First-principles data

Calculations on ScAl₂F₉ in P-3m1 with r2SCAN yield an electron effective mass for density of states calculations of 42 m₀, a conduction-band effective DOS at 300 K of 6.9e+21 per cm³, an energy offset of the second conduction band from the first of 0.00 eV, an effective hole mass of 3.4 m₀, a hole DOS mass m_dh of 15 m₀ and a N_v at 300 K of 1.5e+21 per cm³.
With PBEsol, we obtain for Ge4SSe2Te in Cmmm a volumetric mass density of 5.777 g/cm^3, an average nearest-neighbor distance of 2.745 Å, a unit-cell edge length a of 7.892 Å, a b of 11.19 Å, a lattice constant c of 3.960 Å and an avg. NN distance at the Ge site (6 neighbors) of 2.798 Å.
With r2SCAN with HSE06 band edges, we obtain for the Va_Sn defect in stannite-type copper cadmium tin selenide a charge-state transition level (2+/+) referenced to the VBM of 0.33 eV and a charge-state transition level (2+/+) under the CBM of 0.28 eV.
With r2SCAN, we obtain for Zr6C2ON3 in C2/m an elastic modulus c11 of 424 GPa, an elastic modulus c12 of 128 GPa, an elastic modulus c13 of 141 GPa, an elastic modulus c22 of 436 GPa, an elastic modulus c23 of 147 GPa and an elastic modulus c33 of 427 GPa.
Calculations on holes in Al₂SnO(BO₃)₂ in R32 with HSE06 with spin–orbit coupling (remark: The holes are so heavy that they may hop rather than move in bands, which the calculation assumes) yield a peak thermoelectric power factor per relaxation time at 300 K of 13 ×10¹⁰ W/(m K² s), a peak thermoelectric power factor per relaxation time at 600 K of 12 ×10¹⁰ W/(m K² s) and a peak thermoelectric power factor per relaxation time at 900 K of 11 ×10¹⁰ W/(m K² s).
Calculations on V₂W₃Mo₄ in P-3m1 with r2SCAN yield a per-atom electron population of the occupied V(3d) states of 3.8, a normalized first moment of the occupied V 3d projected density of states about E_F of -1.88 eV, a per-atom electron population of the occupied W(5d) states of 4.9, a normalized first moment of the occupied W 5d projected density of states about E_F of -2.84 eV, a per-atom electron population of the occupied Mo(4d) states of 5.3 and a normalized first moment of the occupied Mo 4d projected density of states about E_F of -2.64 eV.
Calculations on FeZrF7 in P21 with r2SCAN+U+rVV10 yield an average volume per atom of 12.4 Å³ per atom.
Calculations on RbNiSbF₆ in P3 with r2SCAN+U shifted to the HSE06 gap yield an optical absorption edge at 1 μm⁻¹ (direct transitions only) of 5.41 eV, a calculated E_onset − E_g of 0.04 eV, an optical absorption edge at 10 μm⁻¹ (direct transitions only) of 6.36 eV, a direct-transition absorption coefficient α(589 nm) of 0.00 per μm and a photovoltaic efficiency limit of a 0.5 μm film from direct optical transitions of 0.0 %.
With r2SCAN, we obtain for MoMnIrSi in F-43m a ⟨V_Bader⟩(Mo) of 14.1 Å3, a ⟨V_Bader⟩(Mn) of 9.6 Å3, a ⟨V_Bader⟩(Ir) of 18.6 Å3 and a ⟨V_Bader⟩(Si) of 11.3 Å3.
With r2SCAN+rVV10, we obtain for NdTe(100)/BeO(10-10) (remark: this method failed a lab check: work of separation) a work of separation of 0.885 J/m^2.
Calculations on Ca₂Ni₃IrGe₄ in P-4m2 with r2SCAN (remark: metallic, and in good metals electrons carry most of the heat) yield a Pugh's ratio B/G of 2.04, a longitudinal sound velocity of 5.09 km/s, a sound velocity v_T (shear mode) of 2.77 km/s, an average sound velocity of 3.09 km/s, a Debye characteristic temperature of 362 K and a minimum lattice thermal conductivity of 0.92 W/m-K.
With r2SCAN+U, we obtain for RbFeOsO₆ in P312 a main component V_zz of the EFG tensor at Rb of -2.97 ×10²¹ V/m², a (V_xx − V_yy)/V_zz at the Rb site of 0.00, a magnitude of e²qQ/h at the Rb site of 9.59 MHz, a highest-frequency Rb NQR line of 4.79 MHz, a main component V_zz of the EFG tensor at Fe of -0.50 ×10²¹ V/m² and a (V_xx − V_yy)/V_zz at the Fe site of 0.14.
Calculations on CaMn₆As₄ in P-6m2 with r2SCAN yield a ΔE_f of -0.52 eV/atom.
With r2SCAN+U, we obtain for spinel cadmium manganite a highest phonon frequency ω_max of 677 cm-1, a maximum ω_LO(Γ) of 669 cm-1, a centroid of the phonon DOS of 345 cm-1, an equivalent Debye temperature for the first phonon frequency moment of 662 K, a width of the largest phonon bandgap of 0 cm-1 and an energy of zero-point lattice vibrations of 64.1 meV atom⁻¹.
Calculations on Ba₃LaNb₃O₁₂ in R3m with HSE06 yield a calculated smallest direct band-gap energy E_g,dir of 4.24 eV and a calculated electronic band gap E_g with SOC included of 4.22 eV. Measurements on Ba3LaNb3O12 (R-3) find a band gap of 4.07 eV (powder, diffuse reflectance onset).
Calculations on Y₂Pt₂Ga in Immm with r2SCAN yield a ħω_p of 4.30 eV, a Fermi-surface rms average of v_F of 5.54 ×10⁵ m/s, a ρ_0 × λ of 16.1 ×10⁻¹⁶ Ω m², a minimum plasma frequency of 2.50 eV, a Drude plasma energy (maximum over directions) of 5.64 eV and an electrical resistivity times electron mean free path (ρ·λ) for transport along the best axis of 10.9 ×10⁻¹⁶ Ω m².
Calculations on Ta2FeCoIr2Zn2 in P-4m2 with r2SCAN yield a magnitude of m_s(Fe) with SOC of 2.09 μ_B and a magnitude of m_s(Co) with SOC of 1.47 μ_B.
Calculations on Ba₂YSe₃ in P-3m1 with r2SCAN+rVV10 yield a main component V_zz of the EFG tensor at Ba of -4.42 ×10²¹ V/m², a (V_xx − V_yy)/V_zz at the Ba site of 0.00, a magnitude of e²qQ/h at the Ba site of 25.2 MHz, a highest-frequency Ba NQR line of 12.6 MHz, a main component V_zz of the EFG tensor at Y of 1.51 ×10²¹ V/m² and a (V_xx − V_yy)/V_zz at the Y site of 0.00.
With r2SCAN+rVV10 with HSE06 band edges, we obtain for AgCl(100) on Sb₂S₃(100) a VBO (AgCl relative to Sb₂S₃) of 0.06 eV and a CBO (AgCl relative to Sb₂S₃) of 0.63 eV.
With r2SCAN, we obtain for Y₄IrIn₃ in P4/mmm a per-atom electron population of the occupied In(5p) states of 2.3 and a normalized first moment of the occupied In 5p projected density of states about E_F of -2.21 eV.
Calculations on Ba3AgSbO6 in R-3c (at 300 K) with r2SCAN yield a κ_L ∥ a (within one 100 nm grain) of 1.3 W/m-K, a κ_L ∥ b (within one 100 nm grain) of 1.3 W/m-K and an intragrain lattice thermal conductivity along c for a grain size of 100 nm of 2.0 W/m-K.
Calculations on FrNiCl3 in P63/mmc with r2SCAN+U+rVV10 yield a main component V_zz of the EFG tensor at Fr of 9.53 ×10²¹ V/m², a (V_xx − V_yy)/V_zz at the Fr site of 0.00, a main component V_zz of the EFG tensor at Ni of 0.186 ×10²¹ V/m², a (V_xx − V_yy)/V_zz at the Ni site of 0.01, a magnitude of e²qQ/h at the Ni site of 0.727 MHz and a highest-frequency Ni NQR line of 0.364 MHz.
Calculations on C₃₆H₃₄N₄O₄ in P-1 with r2SCAN+rVV10 yield an E_hull of 173 meV atom⁻¹, an energy of cohesion of 5.10 eV/atom and a volumetric mass density of 1.40 g/cm^3.
Calculations on YPdCuSi₂ in I-4m2 with r2SCAN yield a CIELAB lightness of 72, an a* (CIELAB colour) of 4, a b* of 5 and a CIELAB chroma of 6.
Calculations on Sm2Ru3Sn5 in I-43m with r2SCAN yield a minimum Ru–Sn interatomic distance of 2.71 Å and a minimum Sm–Sn interatomic distance of 3.03 Å.
With r2SCAN+rVV10, we obtain for Zr6CBr12 in R-3 a ΔE_f of -1.54 eV/atom.
With HSE06@PBE, we obtain for Ga₄Al₂P₃As₃ in Pm (+3.6% [100] uniaxial strain, lateral dimensions fixed) a calculated energy gap of 1.66 eV.
With r2SCAN+rVV10, we obtain for CH₄FrN₃ in Pnma an effective hole mass parallel to a of 2.1 m₀, an effective hole mass along the crystallographic c axis of 3.9 m₀ and a hole effective mass along the b axis of 4.5 m₀.
With HSE06 with spin–orbit coupling, we obtain for holes in SeS in C2 a Seebeck coefficient at 600 K and a carrier concentration of 1e+18 cm⁻³ of 697 uV/K, a Seebeck coefficient at 600 K and a carrier concentration of 1e+19 cm⁻³ of 499 uV/K, a Seebeck coefficient at 600 K and a carrier concentration of 1e+20 cm⁻³ of 304 uV/K and a Seebeck coefficient at 600 K and a carrier concentration of 1e+21 cm⁻³ of 138 uV/K.
Calculations on RbFeRu₂O₈ in C2/m with r2SCAN+U yield an average volume per atom of 16.2 Å³ per atom.
Calculations on Si₀.₅₄Mg₀.₄₆O₀.₈₀₂N₀.₄₉₂ glass with r2SCAN+rVV10 (remark: a learned potential made the glass) yield a glass-limit thermal conductivity at 300 K from Cahill's formula of 1.4 W/m-K, a Cahill–Pohl κ_min in the high-temperature limit of 1.8 W/m-K, a longitudinal wave velocity of 7.92 km/s and a transverse sound velocity v_t of 4.41 km/s.
With r2SCAN, we obtain for BePuO₄(OH) in C2/c an electron effective mass for density of states calculations of 8.5 m₀, a conduction-band effective DOS at 300 K of 6.2e+20 per cm³, a separation between the lowest conduction band and the next one of the same spin of 0.02 eV, an effective hole mass of 3.4 m₀, a hole DOS mass m_dh of 5.9 m₀ and a N_v at 300 K of 3.6e+20 per cm³.